Computed values

We ran HSE06 on rhombohedral Bi2GeTe4 (#166) (remark: without spin-orbit coupling) and found that its computed energy gap is 1.00 eV. Experiment gives Bi2GeTe4 (R-3m) a band gap of 0.18 eV.

We ran r2SCAN on magnesium at the boron position complexed with magnesium at the boron position in h-BN (#194) (remark: Mg_B–Mg_B can rearrange into a lower defect) and found that its (0/2-) thermodynamic transition level above the valence band edge is 2.46 eV.

We ran r2SCAN on orthorhombic EuP6N12H4 (#42) and found that its number of 2p electrons per nitrogen atom in filled states is 3.8, its normalized first moment of the occupied N 2p projected density of states about the VBM is -6.93 eV, its number of 1s electrons per hydrogen atom in filled states is 0.2 and its normalized first moment of the occupied H 1s projected density of states about the VBM is -10.12 eV.

When trigonal RbLiNbBr6 (#163) is calculated with r2SCAN+rVV10, the energy above hull (E_hull) is 63 meV per atom, the atomisation energy per atom is 3.39 eV per atom and the ρ is 3.67 g/cm3.

We ran HSE06 on potassium at the tin position in alpha-SnO (remark: shallow levels aren't counted) and found that its only thermodynamically stable charge state is -1 e.

We ran Boltzmann equation in r2SCAN+U on orthorhombic LaMoO3 (#62) (temperature: 300) and found that its mean relative phonon linewidth at 300 K (r2SCAN+U) is 2.2 % and its relative contribution of phonon coherences to the lattice thermal conductivity at 300 K (BTE, r2SCAN+U) is 7.19 %.

When monoclinic BaMg3TiN4 (#8) is calculated with r2SCAN, the mean Ba on-site force constant is 101 N/m, the mean Mg on-site force constant is 170 N/m, the mean Ti on-site force constant is 408 N/m and the mean N on-site force constant is 202 N/m.

When rhombohedral Sc2Fe3Co (#166) is calculated with r2SCAN, the magnetic moment on the scandium atom is -0.64 μB, the magnetic moment on the iron atom is 2.62 μB and the magnetic moment on the cobalt atom is 1.69 μB.

When rhombohedral Sc3GaO6 (#148) is calculated with GW (G₀W₀@r2SCAN), the computed direct band gap is 7.18 eV, the quasiparticle weight at the valence band maximum is 0.77, the QP weight at the CBM is 0.80, the computed band-gap energy (incl. SOC) is 7.10 eV and the computed direct band gap with SOC is 7.18 eV.

When Ti2HfNi (P4/mmm) is calculated with HSE06, the computed energy gap is 0.00 eV.

When tetragonal Sc5Se4S (#87) is calculated with r2SCAN, the ε_1 at 633 nm is -4.6 and the imaginary permittivity ε″ at 633 nm is 4.4.

When cubic Ba2AuScO6 (#225) (T/K = 600) is calculated with r2SCAN, the frequency at which the normalised accumulated lattice thermal conductivity for 100 nm crystallites reaches 50% is 81 cm^-1 and the frequency at which the normalised accumulated lattice thermal conductivity for 100 nm crystallites reaches 90% is 202 cm^-1.

We ran r2SCAN on Co3CuSb12 (R-3) and found that its principal EFG component V_zz at the Co site is -2.12 ×10²¹ V/m², its Co-site field-gradient asymmetry parameter is 0.68, its absolute value of eQV_zz/h at the cobalt nucleus is 21.6 MHz, its highest NQR transition frequency for Co is 4.39 MHz, its principal EFG component V_zz at the Cu site is -0.56 ×10²¹ V/m² and its Cu-site field-gradient asymmetry parameter is 0.00.

We ran r2SCAN on FeNi4Pt4 (I4/mmm) and found that its modulus of rigidity is 103 GPa and its elastic modulus is 268 GPa.

We ran HSE06 on monoclinic HfGe2F8 (#12) and found that its computed direct band gap is 6.21 eV, its computed band-gap energy (incl. SOC) is 6.07 eV and its computed direct band gap with SOC is 6.20 eV.

We ran r2SCAN+rVV10 on amorphous 59Ta2O5–41La2O3 (mol%) (remark: a learned potential made the glass) and found that its harmonic heat capacity at 500 K is 0.350 J g⁻¹ K⁻¹ and its harmonic heat capacity at 600 K is 0.362 J g⁻¹ K⁻¹.

We ran r2SCAN+U shifted to the HSE06 gap on RbU2O6 (Imma) and found that its direct absorption edge (α = 1 μm⁻¹) is 2.88 eV, its computed optical absorption onset relative to E_g is 0.01 eV, its direct absorption edge (α = 10 μm⁻¹) is 4.51 eV, its linear absorption coefficient (direct transitions, 589 nm) is 0.00 per μm and its η_max of an ideal 0.5 μm thick solar cell (direct transitions only) is 1.8 %.

When monoclinic Sr2Ca2Ni3C5 (#12) is calculated with r2SCAN, the K_0 is 80 GPa.

We ran PBEsol on Mg3Zn2Se5 (I-4m2) and found that its static relative permittivity is 8.4.

When hexagonal LaCuP (#194) is calculated with SCAN (remark: doubtful: the average over energy may be far from the value at the Fermi level itself, and can even change the other way), the DOS near E_F (about ±0.2 eV) is 0.662 states/eV per atom.

When Mg3Pd4As (R-3m) is calculated with r2SCAN, the imaginary dielectric function ε_2 (interband only) at 0.5 eV is 69, the imaginary dielectric function ε_2 (interband only) at 0.75 eV is 43, the imaginary dielectric function ε_2 (interband only) at 1 eV is 35, the imaginary dielectric function ε_2 (interband only) at 1.25 eV is 25, the imaginary dielectric function ε_2 (interband only) at 1.5 eV is 23 and the imaginary dielectric function ε_2 (interband only) at 2 eV is 15.

We ran r2SCAN+rVV10 shifted to the HSE06 gap on monoclinic Sr2NCl3 (#12) and found that its long-wavelength limit of the optical refractive index n_∞ is 1.82, its optical dielectric constant is 3.31, its refractive index at 589 nm is 1.92, its birefringence Δn at long wavelengths is 0.153, its birefringence at a wavelength of 589 nm is 0.272 and its direct absorption edge (α = 1 μm⁻¹) is 2.15 eV.

We ran vdW-DF3-opt2 on AgGaTe2 (P-4m2) and found that its stiffness matrix element C44 is 19.67 GPa, its ν_VRH is 0.360, its isotropic aggregate V_P is 3.310 km s⁻¹, its aggregate shear-wave velocity V_S is 1.548 km s⁻¹ and its Debye temperature from elastic wave velocities is 165.3 K. Experiment gives AgGaTe2 (I-42d) a longitudinal speed of sound of 2.99 km/s. Experiment gives AgGaTe2 (chalcopyrite, I-42d) a Debye temperature of 212 K.

When tetragonal Ru4AlSi3 (#123) is calculated with r2SCAN, the ΔE_f is -0.73 eV per atom.

When orthorhombic BiCu6Se6 (#62) is calculated with r2SCAN, the principal EFG component V_zz at the Bi site is -19.0 ×10²¹ V/m², the Bi-site field-gradient asymmetry parameter is 0.08, the absolute value of eQV_zz/h at the bismuth nucleus is 194 MHz and the highest NQR transition frequency for Bi is 32.3 MHz.

When p-type carriers in rhombohedral KBO2 (#167) is calculated with r2SCAN + spin-orbit coupling, the Seebeck coefficient α for a doping density of 1e+18/cm³ at 600 K is 747 μV/K, the Seebeck coefficient α for a doping density of 1e+19/cm³ at 600 K is 548 μV/K, the Seebeck coefficient α for a doping density of 1e+20/cm³ at 600 K is 351 μV/K and the Seebeck coefficient α for a doping density of 1e+21/cm³ at 600 K is 160 μV/K.

We ran HSE06 + spin-orbit coupling on electrons in Pb3Ga3Ge2SbO14 (P321) and found that its Seebeck coefficient α for a doping density of 1e+18/cm³ at 600 K is -507 μV/K, its Seebeck coefficient α for a doping density of 1e+19/cm³ at 600 K is -311 μV/K and its Seebeck coefficient α for a doping density of 1e+20/cm³ at 600 K is -134 μV/K.

We ran r2SCAN+rVV10 on tetragonal LaAuBi2 (#129) and found that its imaginary dielectric function ε_2 (interband only) at 0.5 eV is 60, its imaginary dielectric function ε_2 (interband only) at 0.75 eV is 30, its imaginary dielectric function ε_2 (interband only) at 1 eV is 19, its imaginary dielectric function ε_2 (interband only) at 1.25 eV is 20, its imaginary dielectric function ε_2 (interband only) at 1.5 eV is 29 and its imaginary dielectric function ε_2 (interband only) at 2 eV is 25.

When orthorhombic Sn2P (#63) is calculated with r2SCAN, the reflectance at a wavelength of 450 nm is 76 %, the reflectance at a wavelength of 550 nm is 75 %, the reflectance at a wavelength of 633 nm is 75 % and the reflectance at a wavelength of 650 nm is 75 %.

When cubic BaAu4Sb (#216) is calculated with PET-OMat-S (machine-learned potential), the K_0 is 73 GPa.

We ran r2SCAN on Zr2S3 (C2/m) and found that its mean Zr Bader volume is 13.1 Å^3 and its mean S Bader volume is 25.4 Å^3.

When trigonal S (#154) (uniaxial strain ε = +1.5% along [0001]) is calculated with LDA (remark: doubtful: it relaxed to a cell whose proportions differ from the given one's by over 8%), the softest optical mode frequency at q = 0 (negative if unstable) is 12.00 cm^-1.